DFT results

According to r²SCAN, orthorhombic ZrAgCsSe3 (space group Cmcm, orthorhombic) has a calculated E_g (direct) of 0.68 eV. According to HSE, tetragonal AlSi2TaO8 (space group I-4m2, tetragonal) (on the lattice of ScSi2TaO8) has a calculated direct gap E_g,dir of 5.534 eV. Experiment gives Al2Pt (Fm-3m) a band gap of 0 eV (a metal, no gap). According to PBEsol+SOC, fluorite-type Al2Pt has a calculated band gap of 0.0 eV. According to r²SCAN, tetragonal Pt2Si (space group I4/mmm, tetragonal) (-3% biaxial strain in the (001) plane) has a minimum optical phonon frequency ω_min at the Γ point (imaginary modes negative) of 116.8 cm-1. At the r2SCAN+rVV10 level, orthorhombic Zn11Y3 (space group Immm, orthorhombic) shows a charge-current spin polarization P_j (majority spin positive) of 0.0 %, an rms group velocity of electrons at the Fermi energy of 5.33 10⁵ m/s, a minimum plasma frequency over all directions of 3.49 eV, a ρ × λ of 16.3 10⁻¹⁶ Ω m², a ρλ along the best axis of 11.6 10⁻¹⁶ Ω m² and a product of bulk resistivity and mean free path along the least favourable axis of 22.2 10⁻¹⁶ Ω m². At the LDA level, TaVN2 (space group P-6m2) shows a formation energy of -1.5 eV/atom. At the r²SCAN level, Y6NiIn2 (space group Immm) shows a formation energy of -0.4 eV/atom. At the LDA level, Mg6CdIn (space group P-6m2) (remark: doubtful: it includes the strain energy of another functional's geometry) shows an excess enthalpy over a mechanical mixture of P63/mmc Mg3Cd and P63/mmc Mg3In of 4.417 meV atom⁻¹. According to r2SCAN+rVV10, tetragonal TiLi2P2 (space group I-42d, tetragonal) has a frequency of the lowest Γ-point optical mode of -117 cm-1 and a highest Γ-point phonon frequency including LO–TO splitting of 455 cm-1. According to r²SCAN, tetragonal UThAs2 (space group P4/mmm, tetragonal) has a highest magnetic moment on any atom of 2.53 Bohr magnetons, a μ_0M of 0.00 T, an unsigned degree of spin polarisation at E_F of 0.0 % and a FM stabilisation energy against the most favourable competing order of -11 meV per magnetic atom. At the PET-OMAD level, Ta5Sb4 (space group I4/m) shows a MLIP-predicted thermal pressure coefficient αK_T at 300 K of 3.11 MPa/K. Experiment gives SiC (zinc-blende (B3, 3C), F-43m) at ambient pressure a bulk modulus of 221 GPa (powder, 300 K, in situ synchrotron XRD). According to GGA-PBEsol, 3C-SiC (space group F-43m) (at 15 GPa) has a B_0 of 277 GPa. According to r²SCAN, orthorhombic HfYB8 (space group Cmmm, orthorhombic) has a mass per unit volume of 6.10 g cm⁻³, a signed distance to the hull of all other phases (positive above) of 169 meV atom⁻¹, an E_coh of 6.49 eV/atom and an electronic density of states at the Fermi level N(E_F) of 0.15 per eV per atom. According to RPBE, trigonal MgGeN2 (space group P3m1, trigonal) (+3% biaxial strain in the (0001) plane) has a minimum optical phonon frequency ω_min at the Γ point (imaginary modes negative) of 163.8 cm-1. At the r2SCAN+rVV10 level, orthorhombic Bi2S2AtI (space group Pmm2, orthorhombic) shows a calculated band gap of 1.5 eV. At the r²SCAN level, Sr2Bi2ICl (space group P4/nmm) shows a minimum principal-axis plasma energy ħω_p,min of 0.36 eV, a total solar absorptance of a smooth, flat surface of 39 %, a −ε′/ε″ (633 nm) of 1.16, a spectral reflectance at 633 nm of 69 % and a light transmittance τ_v of a layer of thickness 10 nm under daylight illumination of 85 %. At the LDA level, a sheet of CdCl2-type CdBr2 (2 layers) shows a cleavage energy E_cl of 0.1 J/m². According to PBEsol with the coupling to phonons, orthorhombic Cu2Yb (space group Imma, orthorhombic) has a Sommerfeld constant γ of 4.22 mJ/(mol K²). At the GGA-PBEsol level, L12 Cu3Al (space group Pm-3m) (wavelength: 800, thickness: 10) shows a minimum principal-axis plasma energy ħω_p,min of 8.87 eV, a spectral reflectance at 800 nm of 95 %, a −ε′/ε″ (800 nm) of 7.89, a L* colour parameter of 74, an a* (CIE 1976 L*a*b*) of 4 and a CIE 1976 colour parameter b* of -8. At the PW91 level, hexagonal AlTi2N (space group P6_3/mmc, hexagonal) shows a D(E) averaged from about 0.2 eV below to about 0.2 eV above E_F of 0.476 states/eV per atom. Measurements on bulk In (I4/mmm) find a band gap of 0 eV (a metal, no gap). According to r²SCAN, the (10-10) hexagonal In surface (space group P6_3/mmc, hexagonal) (5.7 Å film) has a calculated band gap of 0.0 eV. According to GGA-PBEsol, rhombohedral ordered Sc0.5Al0.5N (space group R3m, rhombohedral) (remark: doubtful) has a harmonic average of the effective mass of holes over crystal directions of 2.241 mₑ. According to r2SCAN+rVV10, orthorhombic AlB3N2As2 (space group Pmm2, orthorhombic) has a D(E) averaged from about 0.2 eV below to about 0.2 eV above E_F of 0.205 states/eV per atom. According to r2SCAN+rVV10, RbBa2Br5 (space group I4/mcm) has a mass per unit volume of 4.50 g cm⁻³ and an E_coh of 3.97 eV/atom.